Reported measurements

[measured] H4C4N3Cl (P21/c, 48 atoms per cell, 125 K, diffraction): unit cell volume = 535 Å³
[measured] WC (WC type, P-6m2, 2 atoms per cell): unit cell volume = 21 Å³
[measured] C9H5ClNO (P-1, 34 atoms per cell, diffraction): unit cell volume = 362 Å³
[measured] NdS2 (P4/nmm, 6 atoms per cell, diffraction): unit cell volume = 130 Å³
[measured] Rb3Nb2S11 (P21/c, 64 atoms per cell, diffraction): unit cell volume = 1760 Å³
[measured] SrO (Fm-3m, 8 atoms per cell, 298 K, diffraction): unit cell volume = 138 Å³
[measured] Ba2ZnBi2 (Ibam, Z = 4, 200 K, diffraction): unit cell volume = 739 Å³
[measured] FeH5C2SN2O3 (C2/c, Z = 8, 150 K, diffraction): unit cell volume = 1260 Å³
[measured] Hg3Te2Br2 (I213, 28 atoms per cell): unit cell volume = 866 Å³
[measured] V3Pt (Pm-3m, 4 atoms per cell, diffraction): unit cell volume = 60 Å³
[measured] CuH5C5O6 (P21/c, 68 atoms per cell, 298 K, diffraction): unit cell volume = 693 Å³
[measured] SiO2 (high cristobalite, Fd-3m, 24 atoms per cell, 1573 K): unit cell volume = 366 Å³